| Formula | Symmetry | Case | Functional | Remark | Result | observed |
|---|---|---|---|---|---|---|
| Al2CaGe2O8 | P-3 | - | r2SCAN with spin–orbit coupling | - | r2SCAN gap with the coupling 4.50 eV | - |
| CdAs2 | I4122 | - | the RPA on a reaction (on r2SCAN's orbitals) | - | energy to give off solid Cd by the RPA 0.34 eV per Cd atom | - |
| B6HfV2 | P6/mmm | - | MACE-MPA-0 (machine-learned potential) | - | volume 9 Å³/atom | - |
| AgBiO7P2 | P21/c | - | r2SCAN | - | mean Bader basin volume (Ag) 18.5 Å³; mean Bader basin volume (Bi) 17.8 Å³; mean Bader basin volume (P) 2.8 Å³; mean Bader basin volume (O) 15.0 Å³ | - |
| Cu3Zn8Zr3 | Immm | - | r2SCAN | - | nearest neighbours (Zn–Zn) 2.40 Å; nearest neighbours (Cu–Zn) 2.43 Å; nearest neighbours (Zr–Cu) 2.86 Å; nearest neighbours (Zr–Zn) 2.91 Å | - |
| a-Si0.07Sb0.32Te0.61 | - | - | r2SCAN+rVV10 | a learned potential made the glass | harmonic heat capacity (100 K) 0.170 J/(g K); harmonic heat capacity (150 K) 0.188 J/(g K); harmonic heat capacity (200 K) 0.196 J/(g K); harmonic heat capacity (250 K) 0.201 J/(g K); harmonic heat capacity (300 K) 0.203 J/(g K); harmonic heat capacity (400 K) 0.206 J/(g K) | - |
| AgF6Zr | P-1 | - | r2SCAN | - | volume 15 Å³/atom | - |
| Cu3MnPt12 | P4/mmm | - | r2SCAN with spin–orbit coupling | - | magnetic anisotropy constant -1.35 MJ/m³; magnetic anisotropy energy -2.0 meV per magnetic atom; spin magnetisation 0.25 T | - |
| Sr3Cd8Ge4 | I4/mmm | - | r2SCAN | - | bulk modulus 53 GPa | - |
| NaCl-type argentous fluoride | - | - | r2SCAN | - | formation energy -1.1 eV/atom | formation enthalpy -205 kJ/mol, or -1.06 eV per atom (at 298 K, from a thermochemical table) |
| BaCoNiO6Sr | F-43m | - | PET-OMat-S (machine-learned potential) | - | volume 12 Å³/atom | - |
| CrMg2S8Sc3 | R-3m | (10-11) slab | r2SCAN | - | surface energy 0.9 J/m2 | - |
| Ba2CuNi2 | R-3m | - | r2SCAN+rVV10 | - | layer thickness between outermost nuclei 4.85 Å; layer strain when freed 0.5 %; layer spacing in the crystal 9.13 Å; shortest contact between layers 4.18 Å | - |
| YSc3Fe8 | R3m | - | r2SCAN | - | states at the Fermi level 0.85 per eV per atom | - |
| K3InBr4 | I4/mmm | +3.6% biaxial strain in the (001) plane, other dimensions held | r2SCAN+SOC | - | energy relative to the unstrained cell 11.18 meV/atom; mean in-plane stress, positive in tension 1.228 GPa | - |
| HfPtSe6Te | Pm | - | r2SCAN+rVV10 | - | density 7.16 g/cm³; energy above competing phases 24 meV/atom; cohesive energy 4.15 eV/atom | - |
| germanium diarsenide | Pbam | - | r2SCAN+rVV10 | - | calculated layer band gap 1.53 eV; calculated layer least direct gap 1.54 eV | - |
| BC2Ta4 | Cmcm | - | r2SCAN | - | absorption of a small sphere in water (400 to 700 nm) 14 μm²/μm³; absorption of a small sphere in water (700 to 1350 nm) 3.9 μm²/μm³ | - |
| AgGa5Y | P4/mmm | - | r2SCAN | - | permittivity at 633 nm (ε1) -12; permittivity at 633 nm (ε2) 29 | - |
| As7Mn6Ni16 | Fm-3m | - | r2SCAN | - | absorption of a small sphere in water (400 to 700 nm) 17 μm²/μm³; absorption of a small sphere in water (700 to 1350 nm) 5.1 μm²/μm³ | - |
| Zr3Ti2Ir3 | P63/mcm | - | r2SCAN | - | Curie Weiss temperature 68 K | - |
| Sc2FeZn3 | R-3m | - | r2SCAN | - | field gradient Vzz (Sc) 1.91 ×10²¹ V/m²; field gradient's asymmetry (Sc) 0.00; quadrupole coupling size (Sc) 10.2 MHz; highest NQR line (Sc) 2.18 MHz; field gradient Vzz (Fe) -2.66 ×10²¹ V/m²; field gradient's asymmetry (Fe) 0.00 | - |
| ordered AlAs0.8Sb0.2 | I-4 | - | PBEsol | - | bulk modulus 68 GPa | - |
| Ho3SnTe2 | C2/m | - | r2SCAN, for the best-conducting or the mean polarisation | - | energy of the lowest plasmon for the best-conducting or the mean polarisation 1.01 eV | - |
| Mg3Pd12Al | P4/mmm | - | r2SCAN | - | mean interband ε2 from 800 to 2500 nm 37 | - |
| Pd2CuIn | I4/mmm | - | r2SCAN | - | mean interband ε2 from 800 to 2500 nm 13 | - |
| molybdic anhydride | P63/m | - | r2SCAN | - | electron Frohlich coupling 7.89; hole Frohlich coupling 8.69; mean longitudinal polar phonon 60 meV | - |
| V2AuGa | P4/nmm | - | r2SCAN | - | wavelength (dip in reflectance) 650 nm; reflectance (dip in reflectance) 49 % | - |
| BiU3O4 | P4/mmm | - | r2SCAN+U | - | volume 18 Å³/atom | - |
| CoMo2RuW | Fmm2 | - | PBEsol+DMFT | - | largest lasting moment of a d shell in the paramagnet 0.447 μB; largest instantaneous moment of a d shell 1.760 μB; mass enhancement of the quasiparticles 1.379 | - |
| BiC2PSc4 | P-6m2 | - | r2SCAN | - | nearest neighbours (Sc–C) 2.26 Å; nearest neighbours (Sc–P) 2.67 Å; nearest neighbours (Sc–Bi) 3.25 Å | - |
| IrPt4Rh4 | I4/mmm | - | r2SCAN | - | states at Fermi level with spin-orbit coupling 1.52 per eV per atom; cohesive energy with spin-orbit coupling 5.33 eV/atom | - |